Formula, Space group, Case, Functional, Remark, Result, expt.
amorphous Zr₁₆.₆₇Si₁₆.₆₇O₆₆.₆₇, -, "Cl_O defect, mean over sites, Fermi level at the valence band's top, against Cl2 molecules and O2 molecules", HSE06, this method failed its lab check; a learned potential made the glass; the carrier often lies away from the defect, defect formation enthalpy in charge state -1 8.46 eV, -
TiNiSi, #189, "neutral v_Ni defect, 27-atom cell", r2SCAN, -, mean outward relaxation of the nearest neighbours around the defect -0.009 Å; largest atomic shift in the host crystal 0.082 Å, -
AlWO4, Cmmm, -, r2SCAN+U, "Two compounds that might be among its lowest competing phases, W8O21 (from the Materials Project, space group Pbam, with 116 atoms in its primitive cell) and W25O73 (from the Materials Project, space group P2/c, with 196 atoms in its primitive cell), went uncalculated, so the energy above the hull may be too low", energy above the ground-state hull 7 meV atom⁻¹, -
Ca5Ag4Al, P4/mmm, -, r2SCAN, -, maximum ρλ over the transport axes 18.9 ×10⁻¹⁶ Ω m², -
olivine Fe₂GeS₄, -, -, r2SCAN, -, energy offset ΔE to the next same-spin valence band 0.00 eV, -
Ni₃CoO₄, #166, -, HSE06, -, E (HSE06) 259 GPa; HSE06 shear modulus G 100 GPa; bulk modulus of elasticity 207 GPa, -
Nb₁₀Ge₇, #162, -, PBEsol, -, E_f -0.5 eV per atom, -
Ba2AgZn2, C2/m, -, r2SCAN, -, electric field gradient (EFG) Vzz at silver nuclei 10.0 ×10²¹ V/m²; (Vxx − Vyy)/Vzz at the Ag site 0.14, -
Ta₂Co₃NiSi₄, #115, -, PBEsol, -, density ρ 9.460 g/cm3; ⟨dNN⟩ 2.318 Å; unit-cell parameter a 3.574 Å; unit-cell edge length c 9.753 Å; average distance from the Ta site to its 16 nearest neighbors 2.898 Å, -
Ba₄Ca₃Mg, #123, -, r2SCAN, -, cohesive energy per atom 2.00 eV per atom; density ρ 2.80 g/cm3, -
Mg₈Ni₂Pd, #12, -, r2SCAN, -, "ħω_p (intraband, unscreened) 5.39 eV; lowest of the three principal unscreened plasma energies 4.95 eV; lowest plasmon energy 12.32 eV; plasmonic FOM (−Re ε/Im ε) at 633 nm 0.39; solar-weighted absorptance of an optically thick sample 29 %; visible light transmission (VLT) through a 10 nm film 19 %", -
MgPbSn4Se6, P2/m, -, SCAN+rVV10, -, E_f -0.5 eV per atom, -
SrRhZnIn, #160, "Au_Rh defect, 1 in 8", HSE06, -, "near-Fermi-level density of states (DOS, window half-width ≈ 0.4 eV) 0.462 states/eV per atom", -
2H-WTe2, P63/mmc, -, r2SCAN, -, one-dimensional root-mean-square displacement of tellurium at 0 K 3.4 pm; one-dimensional root-mean-square displacement of tellurium at 300 K 8.0 pm; one-dimensional root-mean-square displacement of tungsten at 0 K 3.0 pm; one-dimensional root-mean-square displacement of tungsten at 300 K 7.6 pm, -
spinel ZnIn₂O₄, #227, conduction electrons, r2SCAN + spin-orbit coupling, -, Seebeck coefficient S at T = 300 K and doping concentration 1e+18 cm⁻³ -298 uV/K; Seebeck coefficient S at T = 300 K and doping concentration 1e+19 cm⁻³ -124 uV/K; Seebeck coefficient S at T = 300 K and doping concentration 1e+20 cm⁻³ -33 uV/K, -
FeSc₃O₆, #187, -, r2SCAN+U, -, maximum local magnetic moment 3.81 μB; Js 0.00 T; energetic preference for ferromagnetism over the lowest-lying alternative ordering -207 meV per magnetic atom, -
LaNi₄Ga, #65, -, r2SCAN, -, computed bandgap energy 0.0 eV, -
Rb₃RhO₄, #139, -1% uniaxial strain along [100], PBEsol+DMFT, -, largest equal-time local magnetic moment of any d shell 1.452 μB, -
C₁₃H₁₂BrN₃O₄, #9, -, r2SCAN+rVV10, -, valence-band separation Ev1 − Ev2 0.00 eV, -
CoRhPt₂, #65, -, r2SCAN, -, absolute value of the spin moment μS at the Co site (SOC included) 2.23 μB; absolute value of the spin moment μS at the Rh site (SOC included) 0.38 μB; absolute value of the spin moment μS at the Pt site (SOC included) 0.28 μB; total ms (with SOC) 3.03 μB per formula unit, -
Y₃SbAs₂, #164, -, r2SCAN+rVV10, -, reflectance trough wavelength 720 nm; reflectance at the local minimum of the reflection spectrum 35 %, -
CrMnIrGe, #216, -, r2SCAN, -, absolute value of the spin moment μS at the Cr site (SOC included) 2.46 μB; absolute value of the spin moment μS at the Mn site (SOC included) 3.73 μB; absolute value of the spin moment μS at the Ir site (SOC included) 0.32 μB; total ms (with SOC) 1.68 μB per formula unit, -
foordite SnNb₂O₆, -, -1.2% uniaxial strain along [100], r2SCAN, -, unit-cell parameter a 16.96 Å; b 4.913 Å; unit-cell edge length c 5.595 Å; density ρ 5.706 g/cm3; ⟨dNN⟩ 1.907 Å; shortest O–neighbor distance in the first coordination shell 1.834 Å, "SnNb2O6 (C2/c): a = 17.12 Å (film, 20 nm, X-ray diffraction, on the paper's own axes)"
Zn₄SeS₃, #215, -, r2SCAN shifted to the HSE06 gap, -, long-wavelength refractive index 2.33; optical permittivity ε_opt 5.42; real refractive index (589 nm) 2.43; Abbe coefficient 17; lowest photon energy with direct absorption coefficient α_dir ≥ 1 μm⁻¹ 3.06 eV; computed offset of the absorption onset above the band gap 0.02 eV, -
amorphous Si₂₁Se₅₂Te₂₇, -, -, r2SCAN+rVV10, a learned potential made the glass, density ρ 4.16 g/cm3, -
MoBr₃, #193, at 600 K, r2SCAN+U+rVV10, -, median group velocity of heat-carrying phonons along the direction of highest thermal conductivity 2.6 km/s; median lifetime of heat-carrying phonons along the direction of highest thermal conductivity 3.0 ps, -
K₂S₂, #189, -, r2SCAN+rVV10, -, maximum phonon frequency 485 cm-1; average phonon wavenumber 156 cm-1; Debye temperature from the mean lattice vibrational frequency 299 K; widest gap in the phonon density of states 231 cm-1; phonon zero-point energy EZP 28.9 meV atom⁻¹; cv at 298 K 0.660 J/(g K), -
PtSeO₃, #11, -, HSE06, -, computed minimum vertical gap between the valence and conduction bands 3.49 eV; computed fundamental gap including spin–orbit effects 3.17 eV; computed lowest direct bandgap including spin-orbit interaction 3.32 eV, -
Hf₂AlSi₂, #71, -, LDA, doubtful: it includes the strain energy of another functional's geometry, E_f -0.7 eV per atom, -
La3Pd5Si, Imma, -, r2SCAN, -, C11 118 GPa; C12 74.2 GPa; C13 73.4 GPa; C22 130 GPa; C23 78.0 GPa; C33 123 GPa, -
Ta₂Nb₂CN, #164, on the lattice of Ta2Mo2CN, vdW-DF3-opt1, -, "near-Fermi-level density of states (DOS, window half-width ≈ 0.2 eV) 0.358 states/eV per atom", -
Ca₃AlAs₃, #64, -, HSE06, -, computed bandgap energy 1.6 eV, -